Calculated properties

HSE06 predicts that Zn3CdO4 in #115 (using the MgZn3O4 cell parameters) has a calculated band-gap energy of 1.76 eV. Experimentally, Zn3CdO4 (alloy, P63mc) has a band gap of 2.46 eV (film, near-band-edge luminescence).

r²SCAN predicts that Ba6O3NF2 in #12 has a NN Ba–O separation of 2.68 Å, a NN Ba–N separation of 2.75 Å and a NN Ba–F separation of 2.85 Å.

r²SCAN predicts that Zn5AuTi4 in #12 has a mean atoms-in-molecules (AIM) charge on Ti of 1.08 e, a mean atoms-in-molecules (AIM) charge on Au of -1.50 e and a mean atoms-in-molecules (AIM) charge on Zn of -0.57 e.

r²SCAN gives LaMnGe2 in Cmcm a germanium 4s occupation number per atom of 1.4, a Ge 4s-band center vs. EF (occupied states) of -8.94 eV, a germanium 4p occupation number per atom of 3.0 and a Ge 4p-band center vs. EF (occupied states) of -3.11 eV.

WC gives SnMg2Se4 in #121 a cell volume per atom of 28.1 Å³/atom.

PBEsol gives InSc2YN4 in #139 a K0 of 189 GPa.

r²SCAN+rVV10 predicts that SnI2O6F2 in #4 (calculated at 300 K) has an a-axis phonon thermal conductivity κph of 3.9 W m⁻¹ K⁻¹, a κL,b of 1.2 W m⁻¹ K⁻¹ and a κL along c of 3.4 W m⁻¹ K⁻¹.

r²SCAN gives TaScPtO6 in #102 a root-mean-square displacement of platinum along the c axis at 298 K of 0.046 Å, a √⟨u_⊥c²⟩ of Pt at 298 K of 0.048 Å, a root-mean-square displacement of scandium along the c axis at 298 K of 0.059 Å, a √⟨u_⊥c²⟩ of Sc at 298 K of 0.071 Å, a root-mean-square displacement of tantalum along the c axis at 298 K of 0.051 Å and a √⟨u_⊥c²⟩ of Ta at 298 K of 0.058 Å.

Boltzmann equation in r²SCAN gives TaZn2N3 in #36 a fractional contribution of intermode tunnelling to κph at room temperature from the phonon Boltzmann equation in r2SCAN of 0.81 %, a max-to-min anisotropy ratio of the phonon thermal conductivity at room temperature from r²SCAN BTE calculations of 1.17, a 300 K lattice thermal conductivity (LTC) in the lowest-κ direction from r2SCAN Boltzmann transport calculations of 21.49 W m⁻¹ K⁻¹, a mean phonon Γ/ω at room temperature (r2SCAN BTE) of 0.82 %, a mean κ_lat at room temperature obtained by solving the phonon Boltzmann equation with r2SCAN force constants of 22.86 W m⁻¹ K⁻¹ and a r²SCAN κl,avg at room temperature and grain size d = 20 nm of 5.46 W m⁻¹ K⁻¹.

PBEsol gives La2Co2BC3 in P1 a calculated band-gap energy of 0.00 eV.

r²SCAN gives Zn2SiO4 phase III (011) (O-terminated, with Zn, O and ZnO beneath) a γ_surf of 0.88 J m⁻².

PBEsol gives Sc2TaNbO8 in Pnc2 (at 4 GPa) an electron effective mass of 1.83 m0.

r²SCAN predicts that CoS in P4/m has a θCW of -930 K. In experiments on CoS (P63/mmc), the Curie-Weiss temperature is -645 K.

PBEsol predicts that PbSnGe2 in #26 (+1.6% isotropic strain within the (001) plane) (remark: without LO-TO splitting) has an ω_max(Γ) of 213 1/cm.

r²SCAN predicts that Cu5Pd4Ta in #2 has a DOS(EF) of 0.41 per eV per atom.

HSE06 predicts that Ga2MoVZr2 in #115 has a K0 of 156 GPa.

r²SCAN gives PdNb2Ta in #65 an E_f of -0.18 eV atom⁻¹.

r²SCAN+rVV10 predicts that BiInLa4O in #63 has an E_f of -1.45 eV atom⁻¹.

r²SCAN+rVV10 predicts that LiTaO3 (10−10) covered by TiN (001) (remark: this method failed a lab check: a work of adhesion's change between two substrates) has a work of separation of 1.16 J m⁻², a work of adhesion (limited to the metal's work of cohesion) of 1.16 J m⁻² and a θc of 110 °.

r²SCAN+rVV10 gives nevskite (BiSe) in #164 a thermal pressure coefficient along the a axis at room temperature of 1.7 MPa/K, a temperature derivative of thermal pressure in the b direction at room temperature of 1.7 MPa/K and a c-axis thermal pressure coefficient at room temperature of 1.3 MPa/K.

r²SCAN with HSE06 band edges predicts that Ge at the Nb position in B-Nb2O5 has a donor level (+1/0) above Ev of 0.63 eV, a donor level (+1/0) below Ec of 3.44 eV, an acceptor level (0/−1) above Ev of 1.15 eV and an acceptor level (0/−1) below Ec of 2.92 eV.

r²SCAN+D3(BJ)-ATM+SOC gives RhMgRbCl6 in #149 a calculated band-gap energy of 2.25 eV.

r²SCAN with HSE06 band edges predicts that C on O's site in cubic Y2O3 in Ia-3 (in the growth that favours it most) (remark: further charges may be stable) has an E_form (EF at midgap) of 3.27 eV.

HSE06 gives SnIn2HgSe2S4 in #141 a calculated smallest direct band-gap energy Eg,dir of 1.37 eV.

PBEsol with spin–orbit coupling predicts that GaAu2Mg in #194 has a median phonon energy weighted by contribution to the resistivity at 77 K of 8.3 meV.

PBEsol+DMFT at 600 K with J = 0 eV and a fixed double counting, paramagnetic gives Rh2NiTe4 in #12 (j: 0.0, double counting: fixed, bands: pbesol, kelvin: 600) a paramagnetic DMFT band gap of 0.0 eV, a DMFT quasiparticle mass enhancement m*/mb of 1.32, a Sommerfeld constant per formula unit calculated within DMFT of 10.3 mJ/(mol K²), a largest screened local moment along one axis from paramagnetic DMFT of 0.19 μ_B and a largest DMFT instantaneous local moment m_inst along the spin quantisation axis of 1.09 μ_B.

r²SCAN gives Rh5Ca2B4 in #69 a B quadrupolar coupling magnitude of 0.750 MHz and a highest nuclear quadrupole resonance frequency of boron of 0.401 MHz.

r²SCAN+U+rVV10 predicts that InAlVCl6 in P-31c has an electron effective mass of 1.40 m0.

r²SCAN predicts that HgSr2Ge in #225 has a K0 of 37 GPa.

r²SCAN predicts that Y2Sr3O6 in #139 has an E_f of -3.21 eV atom⁻¹.

r²SCAN gives InAu3Mg2Sr3 in #38 a Sr 4d partial density of states at the Fermi level per eV per Sr atom of 0.71, an Au 5d partial density of states at the Fermi level per eV per Au atom of 0.056, an In 5s partial density of states at the Fermi level per eV per In atom of 0.045 and an In 5p partial density of states at the Fermi level per eV per In atom of 0.98.

r²SCAN predicts that LiBaYO3 in Cmcm has an E_f of -3.06 eV atom⁻¹.